First-principles data

palladium monosilicide (PdSi) (P2₁3) / GGA-PBEsol / calculated band-gap energy: 0.00 eV; vs measured: PdSi (B31, Pnma): band gap = 0 eV (a metal, no gap)
Ba2TiReO6 (Pmma) / r2SCAN+U / decomposition energy (negative if stable): 9 meV/atom
La2ReRuSi2 (P-4m2) / r²SCAN / volumetric mass density: 7.83 g cm⁻³ / decomposition energy (negative if stable): 71 meV/atom / cohesive energy Ec: 5.81 eV per atom / density of states at the Fermi level: 0.90 per eV per atom
Ir₃Si (I4/mcm) / r²SCAN / V/N: 13.7 Å³/atom
zinc-blende indium monophosphide / GW (G0W0@LDA) / calculated lowest direct band-gap energy E_dir: 1.261 eV; vs measured: band gap = 1.34 eV (298 K)
Mn₂P₂S₃Se₃ (R3) / r2SCAN0 / calculated lowest direct band-gap energy E_dir: 3.332 eV / largest local spin magnetic moment μ_spin: 4.510 μ_B; vs measured: MnPS1.5Se1.5 (alloy, layered rhombohedral, MnPSe3 type, R-3): ordered moment = 4.37 μB (for Mn, 15 K, neutron magnetic PDF)
Ti3Bi (Cmcm) / r²SCAN / formation energy per atom: -0.15 eV per atom
TaRhO₄ (I4₁md) / r²SCAN / bulk modulus B: 249 GPa
CsIClF (P4mm) / r²SCAN / volumetric mass density: 3.75 g cm⁻³ / cohesive energy Ec: 2.66 eV per atom
SmTeBr (Pnma) / r²SCAN / volumetric mass density: 6.94 g cm⁻³ / decomposition energy (negative if stable): 50 meV/atom
TlTaSe2 (P63/mmc), wavelength: 633, thickness: 200 / PBEsol, for the best-conducting or the mean polarisation (remark: above a zero of ε1 at 1.38 eV that is too damped to count) / lowest plasmon resonance energy (max-conductivity or avg. polarization): 18.60 eV
plumbous chloride (PbCl₂) (Fm3̄m) / GGA-PBEsol (remark: doubtful) / Grüneisen γ(300 K): 2.784